First-principles data

TiAlN2 (001) [P4/mmm] [rock salt (100)]/hafnium dodecaboride (110) [Fm-3m] junction by r2SCAN+rVV10 → work of separation per unit area 3.25 J/m2, closest atomic contact across the interface 2.18 angstrom, work function difference (TiAlN2 minus HfB12) -2.74 eV
Ba-Zn compound BaZn (space group Pm-3m), (211) face by r2SCAN → surface energy per unit area 0.5 J/m2
rubidium zinc platinum fluoride (Rb2Zn3PtF12) (space group R-3m) by r2SCAN → Zn quadrupolar coupling magnitude 25.3 MHz, highest NQR transition frequency for Zn 7.54 MHz
Ca2Ir2Al (space group Immm), -0.75% uniaxial strain along [001] by PBEsol → D(E) averaged from about 0.2 eV below to about 0.2 eV above E_F 0.429 states/eV per atom, E_strain 0.394 meV/atom, applied uniaxial stress (σ > 0 for tension) -0.825 GPa
Co-Ni-Al compound CoNi3Al4 (space group P4/mmm) by r2SCAN → lowest Γ-point phonon frequency excluding acoustic modes (imaginary reported as negative) 160.4 cm^-1
trigonal yttrium oxyfluoride by r2SCAN, quasi-harmonic to first order → thermal expansion coefficient along the c axis at 300 K calculated with r2SCAN 15.8 ppm/K
tetragonal perovskite PbVO3 by Boltzmann equation in r2SCAN+U → relative contribution of phonon coherences to the lattice thermal conductivity at 300 K (BTE, r2SCAN+U) 1.51 %, mean phonon Γ/ω at 300 K (r2SCAN+U BTE) 1.79 %
(100) beta-calcium surface, Ca termination above Ca by r2SCAN → azimuthally averaged tensile surface stress 0.6 N/m
ordered CrSe1.5S0.5 (space group P3m1), at 300 K by r2SCAN+rVV10 → phonon thermal conductivity 28 W/mK, k_L (no isotope scattering) 30 W/mK, κ_L at 100 nm grain size 13 W/mK, phonon thermal diffusivity D_ph 14 mm²/s, volumetric heat capacity at constant volume 1.94 MJ/(m³ K), heat-capacity-weighted mean anharmonic linewidth relative to frequency (%) 0.62
gadolinium diboride/aluminum nitride (000-1) Schottky junction by r2SCAN with HSE06 band edges (remark: this method failed its lab check; 4f levels left out) → n-SBH 2.32 eV, p-SBH 3.28 eV
Y-Ru-Cu compound Y2Ru3Cu (space group R-3m) by WC → D(E) averaged from about 0.2 eV below to about 0.2 eV above E_F 1.071 states/eV per atom
vanadium chromium cobalt silicide (VCrCoSi) (space group F-43m) by r2SCAN → mean atoms-in-molecules (AIM) charge on V 0.93 e, mean atoms-in-molecules (AIM) charge on Cr 0.11 e, mean atoms-in-molecules (AIM) charge on Co -0.67 e, mean atoms-in-molecules (AIM) charge on Si -0.37 e
magnesium zinc nitride (Mg2ZnN2) (space group I4/mmm), zinc vacancy by HSE06 (remark: further charges may be stable) → (+2/+3) triple donor level above the valence band 0.51 eV, (+2/+3) triple donor level below the conduction band 0.82 eV, (+1/+2) double donor level above the valence band 1.18 eV, (+1/+2) double donor level below the conduction band 0.15 eV, (0/+1) donor level above the valence band 1.29 eV, (0/+1) donor level below the conduction band 0.04 eV
tetragonal tungsten disilicide by r2SCAN → isotropic shear modulus 209 GPa, isotropic Young's modulus 483 GPa, single-crystal elastic constant C11 453 GPa, single-crystal elastic constant C13 99.3 GPa, single-crystal elastic constant C33 587 GPa, single-crystal elastic constant C44 221 GPa; vs measured: shear modulus 204 GPa, Young's modulus 468 GPa, C11 442.8 GPa, C13 81 GPa, C33 552.3 GPa, C44 211.6 GPa
Cd(O2)Cl2 (space group C2/m) by r2SCAN+rVV10 → electron effective mass 10.00 m_e
ZrCuSiAs-type LaZnAsO by r2SCAN with spin–orbit coupling (remark: The undoped crystal's own electrons and holes change the coefficient by 10 μV/K or more up to 10¹⁸ per cm³ at 900 K, and the second set's often at heavier doping and lower temperature too. Those values hang on the gap, and on giving electrons and holes the same relaxation time. r2SCAN usually makes a gap too narrow. HSE06 gives these bands a gap of 1.21 eV) → thermoelectric power of the undoped crystal at 600 K with density-of-states scattering -591 μV/K, thermoelectric power of the undoped crystal at 900 K with density-of-states scattering -426 μV/K
Zn6Mn5Ge3N14 (space group P3) by r2SCAN → largest atomic magnetic moment 3.34 μ_B, net magnetization 0.00 T, energy of the lowest non-ferromagnetic order relative to the ferromagnetic state -14 meV per magnetic atom
Hg3Cd5S7Se (space group P3m1) by PET-MAD-S 1.6 (machine-learned potential) → volume 26 Å³ per atom
CdZnTe2 (100) [P-4m2] [zincblende (110)] with an InGaSb2 (100) [P-4m2] [zincblende (110)] overlayer by HSE06 (remark: not checked against measurements) → band offset VBM(InGaSb2) − VBM(CdZnTe2) 0.80 eV, band offset CBM(InGaSb2) − CBM(CdZnTe2) -0.62 eV
Tb2NiMnO6 (space group P21/c), at 300 K by r2SCAN+U → frequency at which the normalised accumulated lattice thermal conductivity reaches 50% 59 cm^-1, frequency at which the normalised accumulated lattice thermal conductivity reaches 90% 191 cm^-1
chromium germanide (CrGe2) (space group I4/mmm), no spin by r2SCAN → crystal density 8.02 g/cm³, cohesive energy per atom 3.54 eV atom⁻¹, DOS at E_F 0.075 per eV per atom
YbNb3O6 (space group P6322) by HSE06 → magnitude of the largest Yb magnetic moment within atomic spheres 0.95 μ_B
Rb-K-Au-Bi compound Rb3KAu2Bi2 (space group Pm) by r2SCAN with spin–orbit coupling → r2SCAN+SOC band gap 1.12 eV
Ti4Nb2CN5 (space group C2/m), (100) surface, 13.6 Å film by PBEsol → surface energy per unit area 2.7 J/m2
strontium nickel germanide (SrNiGe) (space group P4/nmm) by r2SCAN → theoretical E_gap 0.0 eV
calcium zinc phosphide (Ca3Zn2P4) (space group C2/m) by HSE06 → volume 20 Å³ per atom
Nb2TaVSi4Sb4 (space group I4mm) by PET-OMat-S (machine-learned potential) → Hill shear modulus 90.11 GPa, Young's modulus E in the Hill approximation 220.8 GPa, single-crystal elastic constant C11 285.1 GPa, single-crystal elastic constant C12 46.22 GPa, single-crystal elastic constant C13 73.46 GPa, single-crystal elastic constant C33 250.4 GPa
glassy aluminum barium boron oxynitride (Al0.77Ba0.15B0.08O0.788N0.424) by r2SCAN+rVV10 (remark: a learned potential made the glass) → bond length (mean) 2.057 angstrom, formation energy relative to the pure elements -2.461 eV atom⁻¹
C18H20N2O6S2 (space group C2) by r2SCAN+rVV10 → 2p orbital population per N atom (occupied states) 3.2, VBM-referenced center of mass of the occupied N 2p partial DOS -5.81 eV, 3p orbital population per S atom (occupied states) 4.0, VBM-referenced center of mass of the occupied S 3p partial DOS -2.89 eV
barium lanthanum telluride (BaLa2Te4) (space group Pnma), neutral lanthanum vacancy, site 4c at 0.44 0.25 0.89, La-rich by r2SCAN+rVV10 → defect formation energy 6.7 eV
Zr9S2 (001) [I41/amd]/sodium iodide (100) [Fm-3m] junction by r2SCAN+rVV10 → closest atomic contact across the interface 2.98 angstrom, dipole potential step across the interface 0.90 eV
C14H14Br2N4Pb (space group P2/c) by r2SCAN with spin–orbit coupling → valence-band spin-splitting energy 0.00 meV, linear spin-splitting coefficient for holes 0.00 eV Å, magnitude of the conduction-band spin splitting 0.00 meV, CB spin-splitting coefficient α 0.00 eV Å